DFT-HSE06 run on AgErS₄U (Imma) (remark: 4f levels left out) finished: computed bandgap energy = 1.97 eV
DFT-r2SCAN run on Y2CuAu3Al4 (P-4m2) finished: Y 4d PDOS at E_F (states/eV/Y atom) = 0.81, Cu 3d PDOS at E_F (states/eV/Cu atom) = 0.11, Au 5d PDOS at E_F (states/eV/Au atom) = 0.088, Al 3p PDOS at E_F (states/eV/Al atom) = 0.38
DFT-r2SCAN run on Ru₅ScZr₄ (P4/mmm) finished: zz component of the Sc electric-field-gradient tensor in its principal axis system = -0.09 ×10²¹ V/m², η_Q(Sc) = 0.00, absolute value of eQV_zz/h at the scandium nucleus = 0.468 MHz, max. NQR freq. (Sc) = 0.100 MHz
DFT-HSE06 run on Fe₅Ni₆Si (C2/m) finished: DOS within ~0.4 eV of E_F = 0.274 states/eV per atom, spin polarization around the Fermi energy = -22.96 %, maximum local spin moment = 3.355 μB
r2SCAN+U run on GaLa₂NiO₆ (P2₁/c) finished: Curie point = 69 K, T_ord (mean field) = 88 K, θ_CW = 88 K, spin wave (SW) bandwidth W_SW = 75 meV, spin stiffness D = 225 meV Å², A_exch = 0.77 pJ/m
DFT-r2SCAN run on CuGaO₄Pt (Imma) finished: m*_h,∥c = 3.9 mₑ, m_h* along a = 5.8 mₑ, hole effective mass along b = 6.4 mₑ
r2SCAN+rVV10 run on Ba₄P₂Pd (I4̄2d), at a temperature of 300 K finished: median MFP of heat-carrying phonons = 25 nm, κ-weighted median phonon speed = 1.6 km/s, τ_median of heat-conducting phonons = 13 ps
r2SCAN+SOC run on C₁₄H₁₂CdN₈S₂ (P1̄), p-type carriers (remark: The holes are so heavy that they may hop rather than move in bands, which the calculation assumes) finished: peak τ-scaled power factor σS²/τ at 300 K = 0.80 ×10¹⁰ W/(m K² s), peak τ-scaled power factor σS²/τ at 600 K = 1.1 ×10¹⁰ W/(m K² s), peak τ-scaled power factor σS²/τ at 900 K = 3.1 ×10¹⁰ W/(m K² s)
r2SCAN+rVV10 run on GaInO₆Te (P4₂nm) finished: enthalpy of formation = -1.66 eV per atom
DFT-HSE06 run on AuO₂Y (P6₃/mmc) finished: computed bandgap energy = 3.65 eV
DFT-r2SCAN run on cubic dysprosium sesquioxide finished: average linear thermal expansion coefficient at 100 K = 2.3 ×10⁻⁶ K⁻¹, average linear thermal expansion coefficient at 200 K = 5.0 ×10⁻⁶ K⁻¹, average linear thermal expansion coefficient at 300 K = 6.3 ×10⁻⁶ K⁻¹, average linear thermal expansion coefficient at 400 K = 7.0 ×10⁻⁶ K⁻¹, average linear thermal expansion coefficient at 500 K = 7.3 ×10⁻⁶ K⁻¹, average linear thermal expansion coefficient at 700 K = 7.6 ×10⁻⁶ K⁻¹ [expt.: linear thermal expansion coefficient 8.5 10⁻⁶/K (mean)]
r2SCAN+rVV10 shifted to the HSE06 gap run on Na₂S₆Sn₂U (C2/m) finished: computed absorption onset energy minus bandgap = 0.40 eV, direct absorption edge (α = 10 μm⁻¹) = 1.94 eV, α at 589 nm (direct transitions only) = 20 per μm, limiting efficiency of a 0.5-micrometre-thick solar cell based on the direct absorption spectrum = 23.4 %
DFT-r2SCAN run on SiO2 (Fd-3m), (100) surface, ending in half a plane of O over Si finished: specific surface energy = 1.94 J/m² [expt.: SiO2 (amorphous): mean surface energy 0.26 J/m² (296 K, total surface energy, anhydrous, heat of solution)]
r2SCANh run on calcium indium oxide (Fd3̄m) finished: computed bandgap energy = 3.45 eV [expt.: CaIn2O4 (orthorhombic, Pnma): band gap 3.88 eV (powder, diffuse reflectance)]
DFT-r2SCAN run on BiCe₁₁O₂₄ (P2/m), element: O, face: (0 0 1) finished: surface V_O formation energy = 0.57 eV
DFT-r2SCAN run on Mg₄Ni₅Sb₄ (R3m) finished: ε_2 at 0.5 eV excluding the intraband (Drude) term = 56, ε_2 at 0.75 eV excluding the intraband (Drude) term = 21, ε_2 at 1 eV excluding the intraband (Drude) term = 7.5, ε_2 at 1.25 eV excluding the intraband (Drude) term = 4.1, ε_2 at 1.5 eV excluding the intraband (Drude) term = 4.3, ε_2 at 2 eV excluding the intraband (Drude) term = 6.4
DFT-r2SCAN run on AgGa4Sn (C2/m) finished: C11 = 84.4 GPa, C12 = 48.9 GPa, C13 = 41.2 GPa, C22 = 70.5 GPa, C23 = 54.3 GPa, C33 = 88.6 GPa
r2SCAN+U run on GdBiCr2O8 (Imm2) finished: N_v at 300 K = 8.3e+19 per cm³, ΔE to next VB (same spin) = 0.03 eV, energy separation between the spin-up and spin-down valence-band maxima = 1.78 eV
PET-OMat-S+D3(BJ) (machine-learned potential) run on B₃Ca₄LiN₆ (Im3̄m) finished: volume per atom = 12.6 Å³ per atom [expt.: volume 12.86 Å³/atom (diffraction)]
B3LYP run on KAl3(SO4)2(OH)6 (R-3m) finished: computed direct gap E_g^dir = 8.29 eV
DFT-r2SCAN run on AgGaMg₆Se₈ (F4̄3m) finished: enthalpy of formation = -1.18 eV per atom
DFT-r2SCAN run on CrRh₂Sn (P4/mmm) finished: average interband contribution to Im(ε) in the 800–2500 nm range = 39
DFT-r2SCAN run on Cu₆LaMg₆ (Immm) finished: volume per atom = 17.1 Å³ per atom
DFT-r2SCAN run on Sc₂Zn₁₇ (R3̄m) finished: NN Zn–Zn separation = 2.47 Å, distance between the nearest scandium and zinc atoms = 2.98 Å
DFT-r2SCAN run on Gd₄O₇Se₃Si₂ (I4₁/amd) finished: hole effective mass m_h* in the (001) plane = 1.2 mₑ, m*_h,∥c = 0.79 mₑ
DFT-r2SCAN run on Rh3B2 (R-3c) finished: mean Bader atomic volume of rhodium = 14.8 Å3, mean Bader atomic volume of boron = 6.3 Å3
DFT-r2SCAN run on Ga₄LaNiRu₂ (R3̄m) finished: absolute value of eQV_zz/h at the nickel nucleus = 2.90 MHz, max. NQR freq. (Ni) = 1.45 MHz
DFT-r2SCAN run on BZr₂ (R3̄m) finished: Tc with μ* = 0.10 = 2.5 K, Tc with μ* = 0.16 = 0.91 K
SevenNet-0 (machine-learned potential) run on L12 HfPt3 (Pm-3m), -0.75% biaxial strain in the (001) plane finished: lowest optical phonon frequency at Γ (imaginary shown as negative) = 48.59 cm^-1
r2SCAN+rVV10 run on Pd₂SSe (Ama2) finished: magnetization M = 0.00 μB per atom
r2SCAN+rVV10 run on tetragonal CaMoO₄(001) deposited on pyrochlore Gd₂Ti₂O₇(100) finished: interfacial work of separation = 1.26 J/m², shortest interfacial contact distance = 2.19 Å, interface dipole barrier = 0.0462 eV
r2SCAN+rVV10 run on monoclinic HfO₂(111̄) deposited on tetragonal CdZnTe₂(100) [zincblende (110)] finished: interfacial work of separation = 0.409 J/m², shortest interfacial contact distance = 1.95 Å, interface dipole barrier = 0.0436 eV